Calculated properties

## BaPt$_{2}$P$_{3}$ (P2$_{1}$/c, no. 14), electrons in the conduction band
r2SCAN + SOC results
remark: The undoped crystal's own electrons and holes change the coefficient by 10 μV/K or more up to 10¹⁸ per cm³ at 300 K, up to 10²⁰ at 600 K and up to 10²⁰ at 900 K, and the second set's often at heavier doping and lower temperature too. Those values, of which some even have their sign reversed, hang on the gap, and on giving electrons and holes the same relaxation time. r2SCAN usually makes a gap too narrow. HSE06 gives these bands a gap of 0.46 eV
thermopower at room temperature for a doping level of 1e+18 cm⁻³: -213 uV/K
thermopower at room temperature for a doping level of 1e+19 cm⁻³: -336 uV/K
thermopower at room temperature for a doping level of 1e+20 cm⁻³: -172 uV/K
thermopower at room temperature for a doping level of 1e+21 cm⁻³: -51 uV/K

## TiNi in contact with InAlAs$_{2}$ (110)
r²SCAN results
γ$_{int}$: 0.21 J m⁻²

## Mg3CoBr8 (R-3m)
r2SCAN+U+rVV10 results
closest Co–Br contact distance: 2.62 angstrom
closest Mg–Br contact distance: 2.66 angstrom

## SnS2 on WSeTe
r2SCAN+rVV10 results
remark: unreliable, as it has next to no gap
adhesion energy: 14.96 meV/Å^2
d$_{interlayer}$: 3.682 angstrom
interface dipole potential step: 0.277 eV

## WSi$_{2}$O$_{6}$ (C2/c, no. 15)
r2SCAN+U results
remark: elastically unstable
elastic constant C$_{11}$: 191 GPa
elastic constant C$_{12}$: 87.4 GPa
elastic constant C$_{13}$: 46.0 GPa
elastic constant C$_{22}$: 168 GPa
elastic constant C$_{23}$: 64.5 GPa
elastic constant C$_{33}$: 229 GPa

## amorphous O$_{66.67}$Ti$_{33.33}$, iron at the titanium position (Fe$_{Ti}$), averaged over sites
HSE06 results
remark: this method failed its lab check; a learned potential made the glass
U_eff = E(q+1) + E(q−1) − 2E(q) at q = -1: 2.03 eV

## Ta$_{3}$Zn$_{2}$N (P4$_{1}$32, no. 213)
r²SCAN results
atomic volume: 14.0 Å³ per atom

## amorphous ZnO-Ga$_{2}$O$_{3}$ (molar ratio 86.4:13.6)
r²SCAN results
remark: a learned potential made the glass
static relative permittivity: 12.487

## ZrSi$_{2}$O$_{6}$ (C2/c, no. 15)
r2SCAN shifted to the HSE06 gap results
n(589 nm) at 3° from c: 1.68
real part of the refractive index for E ∥ b at 589 nm: 1.72
refractive index at 589 nm nearly normal to the bc plane: 1.74

## BaMg$_{5}$Ge$_{2}$ (Immm, no. 71)
r²SCAN results
E$_{form}$ of the lowest-energy stoichiometric antisite pair: 2.27 eV

## ordered Sr$_{0.5}$Ca$_{1.5}$IrAgN (Pmma, no. 51)
PBEsol results
B$_{0}$: 85 GPa

## Ho$_{3}$O$_{2}$Se (P$\bar{3}$m1, no. 164), spin-orbit: if heavy
r2SCAN with the coupling to phonons results
electronic heat capacity coefficient calculated with r2SCAN, after any correction for spin-orbit interaction: 8.80 mJ/(mol K²)

## Ba$_{8}$RhN$_{2}$ (C2/m, no. 12)
r2SCAN+rVV10 results
magnetic moment per atom: 0.05 Bohr magnetons per atom

## C$_{13}$H$_{9}$MnNO$_{5}$ (Imma, no. 74)
r2SCAN+rVV10 results
m$_{e}$*: 4.80 mₑ

## CuMgInTe$_{3}$ (Cm, no. 8), zinc at the copper position (Zn$_{Cu}$), optimal growth conditions for forming the defect
r2SCAN+rVV10 with HSE06 band edges results
ΔE$_{f}$(q = +1) with the Fermi energy at the VBM: -0.45 eV
ΔE$_{f}$(q = 0) with the Fermi energy at the VBM: 0.96 eV
ΔE$_{f}$(q = -1) with the Fermi energy at the VBM: 2.54 eV

## Zn$_{0.25}$Cd$_{0.4375}$Mg$_{0.3125}$Se/AlAs$_{1-x}$Sb$_{x}$ (x = 0.375) heterojunction, coherently strained to (110)-oriented InP
HSE06 + SOC results
remark: this method failed a lab check: barrier for electrons
E$_{c}$(AlAs$_{0.625}$Sb$_{0.375}$) - E$_{c}$(Zn$_{0.25}$Cd$_{0.4375}$Mg$_{0.3125}$Se): 0.634 eV

## Zn$_{3}$(BO$_{3}$)$_{2}$ (zinc orthoborate) (Pnnm, no. 58)
a hybrid's calculation of manganese's light (HSE06 ΔSCF on r2SCAN+U's structure, scaled to measurement) results
Mn²⁺ photoluminescence (PL) energy: 1.81 eV

## Cs<sub>6</sub>F<sub>12</sub>Ru (R-3)
HSE06 results
calculated E$_{g}$: 0.00 eV

## Li7NbO6 (R3), F on O's site, site 9b at 0.05 0.68 0.1, in the growth that favours it most
r2SCAN with HSE06 band edges results
remark: further charges may be stable; The perfect crystal gains by a distortion that a defect or a carrier set off in another calculation, so it is probably unstable at 0 K, and these numbers are for the undistorted form
ΔE$_{f}$(q = +1) with the Fermi energy at the VBM: -3.03 eV
ΔE$_{f}$(q = 0) with the Fermi energy at the VBM: 1.30 eV

## S$_{8}$O (octasulfur monoxide) (Pca2$_{1}$, no. 29)
r2SCAN+rVV10 results
average Bader volume of S: 23.9 Å^3
average Bader volume of O: 16.2 Å^3

## Y$_{6}$WMo$_{5}$O$_{18}$ (P2$_{1}$, no. 4)
r2SCAN+U results
remark: with spin-orbit coupling
energy above the convex hull of competing phases: 41 meV atom⁻¹

## ordered NbAs$_{0.5}$P$_{0.5}$ (Pmc2$_{1}$, no. 26)
PET-OMAD-S (machine-learned potential) results
lowest zone-center optical phonon frequency (negative if imaginary): 112.1 cm-1

## Ni$_{6}$Zn$_{2}$Ge (P$\bar{6}$2m, no. 189)
r²SCAN results
real part of the dielectric function at 633 nm: -6.0
dielectric loss factor ε″ at 633 nm wavelength: 14

## MnFeP$_{2}$ (Pmn2$_{1}$, no. 31)
r²SCAN results
elastic constant C$_{11}$: 158 GPa
elastic constant C$_{12}$: 20.0 GPa
elastic constant C$_{13}$: 51.4 GPa
elastic constant C$_{22}$: 257 GPa
elastic constant C$_{23}$: 42.7 GPa
elastic constant C$_{33}$: 262 GPa